First-principles data

Compound & Space group & Case & Method & Volume [Å³ per atom] & experiment \\
\hline
AgNCO & P2$_1$/m & (001) in-plane biaxial strain of +1% & rVV10 & 15 & unstrained AgNCO (P21/m): volume = 14.89 Å³/atom (diffraction) \\